CdAl4O7 (space group C2/c) was studied in DFT (r2SCAN), where its me* equals 0.43 m_0. rhombohedral perovskite LaGaO3 ([0001]–[1-100] shear strain: +1.8%) was studied in hybrid DFT (HSE06) (remark: doubtful), where its harmonic mean of the directional hole effective masses equals 1.352 m_0. AlB2N3 (space group Cm) (8 GPa) was studied in hybrid DFT (HSE06), where its theoretical band gap Eg equals 3.9 eV. Within DFT (r2SCAN), HfTaSi2As2 (space group P4mm) is found to have an occupied As 4s band center relative to the Fermi level of -11.17 eV, an As 4p orbital occupancy per atom of 3.5 and an occupied As 4p band center relative to the Fermi level of -3.37 eV. An antimony antisite on the nitrogen site in hexagonal antiperovskite Ba3SbN was studied in r2SCAN+rVV10 with HSE06 band edges, where its ZPL of the conduction-band-to-defect transition (initial charge state +1) equals 0.80 eV, its relaxation energy E_rel (electron capture, initial charge +1) equals 0.38 eV, its mean phonon energy Eph for capture of an electron by the +1 charge state equals 34 meV, its Huang–Rhys factor (lower bound) for electron capture in the +1 charge state equals 11.4 and its emission maximum assuming radiative electron capture by a center of charge +1 equals 0.42 eV. Within r2SCAN+rVV10, SrYAgTe3 (space group Pnma) is found to have a mean atomic volume of 31 A^3/atom. Within hybrid DFT (HSE06), RaSr2O3 (space group P-3m1) is found to have a theoretical band gap Eg of 4.0 eV. Within DFT (r2SCAN), In2Si2O7 (space group Fd-3m) is found to have a frequency of the most intense Raman mode of 638 cm^-1, a percentage share of the strongest Raman line in the spectrum's area of 56, a scattering efficiency of the strongest Raman-active phonon of 50 ×10⁻⁹ per cm per sr, a Raman efficiency (total) of 88 ×10⁻⁹ per cm per sr and an average ion-clamped dielectric constant of 3.89. Within r2SCAN+rVV10, BaLa2Te3 (space group P-3m1) is found to have a spectral reflectance R(λ) at 450 nm of 16 %, a spectral reflectance R(λ) at 550 nm of 13 %, a spectral reflectance R(λ) at 633 nm of 17 % and a spectral reflectance R(λ) at 650 nm of 18 %. Within DFT (r2SCAN), Y2In5Sn (space group Pbam) is found to have an ε″ (interband, 0.5 eV) of 110, an ε″ (interband, 0.75 eV) of 42, an ε″ (interband, 1 eV) of 34, an ε″ (interband, 1.25 eV) of 30, an ε″ (interband, 1.5 eV) of 32 and an ε″ (interband, 2 eV) of 25. Within r2SCAN+rVV10, with independent particles, Ti2NbZn (space group I4/mmm) is found to have an imaginary part of the film's refractive index at 193 nm of 1.76, a real part of the film's complex refractive index at 193 nm of 1.32 and a thickness giving an optical density (OD) of 3 at a wavelength of 193 nm of 63 nm. The fluorine-barium pair (F_i–Ba_Hf) in monoclinic HfO2 (space group P2_1/c) was studied in PBE0 (remark: Ba_Hf–F_i can rearrange into a lower defect), where its (-1/0) level relative to the valence band maximum equals 1.33 eV and its (-3/-1) level relative to the valence band maximum equals 2.60 eV. Within r2SCAN+U, Na3Mn(CO3)(PO4) (space group P21/m) is found to have a shear modulus of 20.8 GPa, an elastic modulus of 56.5 GPa, a lateral contraction ratio ν of 0.36, a crystal density of 3.00 g/cm³, a B of 63.5 GPa and an A^U of 7.1. Experiment gives it a density of 2.98 g/cm³ (sidorenkite, X-ray cell). Within DFT (r2SCAN), RhGe (space group Pnma) is found to have an intrinsic resistivity at 300 K of 41 μΩ cm. Experimentally, RhGe (P213) has a resistivity of 150 μΩ cm (300 K). Within r2SCAN + SOC, valence-band holes in SrSnSiS4 (space group P2_1/m) is found to have a thermoelectric power at 900 K and a carrier density of 1e+18 cm⁻³ of 745 μV/K, a thermoelectric power at 900 K and a carrier density of 1e+19 cm⁻³ of 547 μV/K, a thermoelectric power at 900 K and a carrier density of 1e+20 cm⁻³ of 351 μV/K and a thermoelectric power at 900 K and a carrier density of 1e+21 cm⁻³ of 169 μV/K. Sr6Ni2RuO12 (space group C2/m) was studied in r2SCAN+U, where its partial DOS of Sr 4d states at EF per eV and Sr atom equals 0.033, its partial DOS of Ni 3d states at EF per eV and Ni atom equals 0.10, its partial DOS of Ru 4d states at EF per eV and Ru atom equals 1.86 and its partial DOS of O 2p states at EF per eV and O atom equals 0.30. MgBi2 (space group C2/m) was studied in r2SCAN+rVV10, where its real part of the relative permittivity at 633 nm equals -6.8 and its imaginary dielectric function ε2(633 nm) equals 20. C12H19Cl3N2O (space group P1) was studied in r2SCAN+rVV10, where its energy above the convex hull equals 175 meV/atom, its crystal binding energy relative to isolated atoms equals 4.40 eV per atom and its crystal density equals 1.47 g/cm³. Ag2CdZrTe4 (space group I-42m) was studied in DFT (PBEsol) (remark: doubtful), where its me* equals 0.46 m_0. Within DFT (r2SCAN), TiTa14Nb (space group Cmmm) is found to have an avg. Bader charge (Ti) of 1.06 e, an avg. Bader charge (Ta) of -0.08 e and an avg. Bader charge (Nb) of 0.03 e. CdCoTeO6 (space group P-31c) was studied in r2SCAN+U, where its Cd 4d orbital occupancy per atom equals 9.9, its VBM-referenced center of mass of the occupied Cd 4d partial DOS equals -5.92 eV, its Co 3d orbital occupancy per atom equals 6.9, its VBM-referenced center of mass of the occupied Co 3d partial DOS equals -3.51 eV, its Te 5s orbital occupancy per atom equals 0.7 and its VBM-referenced center of mass of the occupied Te 5s partial DOS equals -9.43 eV. Within DFT (r2SCAN), YMg2In (space group P4/mmm) is found to have an ε″ (interband, 3 eV) of 10 and an ε″ (interband, 5 eV) of 6.6. CoZrF6 (space group R-3m) was studied in hybrid DFT (HSE06), where its theoretical band gap Eg equals 5.0 eV. Within MS-PBEl, Pb5SnS5Se (space group Pm) (+1% uniaxial deformation along [100]) is found to have an E_strain of 0.228 meV/atom and a longitudinal stress in uniaxial tension (+) or compression (−) of 0.378 GPa. Within DFT (r2SCAN), Co4NiIr3 (space group C2/m) is found to have a stiffness matrix element C11 of 380 GPa, a stiffness matrix element C12 of 199 GPa, a stiffness matrix element C13 of 141 GPa, a stiffness matrix element C22 of 309 GPa, a stiffness matrix element C23 of 201 GPa and a stiffness matrix element C33 of 360 GPa. RhSn2 (space group Cmce) was studied in DFT (r2SCAN), where its lattice constant a equals 12.32 Å, its b-axis length equals 6.328 Å, its cell length c equals 6.327 Å, its crystal density equals 9.162 g/cm³, its nearest-neighbor distance averaged over all atoms equals 2.762 Å and its average distance between Sn and its 4 nearest neighbours equals 2.772 Å. As measured, RhSn2 (CoGe2 type) has a density of 9.39 g/cm³ (low-temperature form). Within r2SCAN with HSE06 band edges, lithium replacing calcium in rhombohedral Ca3SiO5 (at (0.18, 0.82, 0.55) on the 9b Wyckoff position) (remark: further charges may be stable; The perfect crystal gains by a distortion that a defect or a carrier set off in another calculation, so it is probably unstable at 0 K, and these numbers are for the undistorted form) is found to have a ZPL of the conduction-band-to-defect transition (initial charge state 0) of 3.39 eV, a relaxation energy E_rel (electron capture, initial charge 0) of 1.22 eV, a mean phonon energy Eph for capture of an electron by the 0 charge state of 56 meV, a Huang–Rhys factor (lower bound) for electron capture in the 0 charge state of 21.8, a classical barrier for nonradiative electron capture in the 0 charge state of 0.96 eV and an emission maximum assuming radiative electron capture by a center of charge 0 of 2.17 eV. Within DFT (r2SCAN), K2ThO3 (space group C2/c) is found to have an enthalpy of formation of -2.8 eV per atom. SrCdCu4O6 (space group Pmm2) was studied in SevenNet-0 (machine-learned potential), where its enthalpy of formation equals -1.0 eV per atom. Within r2SCAN+rVV10, Mg2ZrN2 (space group P-3m1) is found to have a bare Drude plasma energy of 4.03 eV, a smallest eigenvalue of the unscreened plasma frequency tensor of 1.98 eV, a lowest bulk plasmon energy of 12.43 eV, a localised surface plasmon Q factor (−ε1/ε2) for 633 nm light of 0.17, an absorptance averaged over the solar spectrum in the opaque limit of 52 % and a luminous transmittance of a 10 nm thick film of 68 %. CsScGeS4 (space group P2_1/m) was studied in r2SCAN+rVV10, where its DOS effective mass md* of the conduction band equals 1.8 m_0, its conduction-band effective DOS at 300 K equals 5.9e+19 cm^-3, its energy separation between the two lowest conduction bands equals 0.30 eV, its effective hole mass equals 1.3 m_0, its m*_DOS,h equals 5.9 m_0 and its effective density of states for holes at T = 300 K equals 3.6e+20 cm^-3. Within r2SCAN+rVV10, without spin-orbit coupling, over all directions, litharge (PbO) is found to have a me* of 0.34 m_0.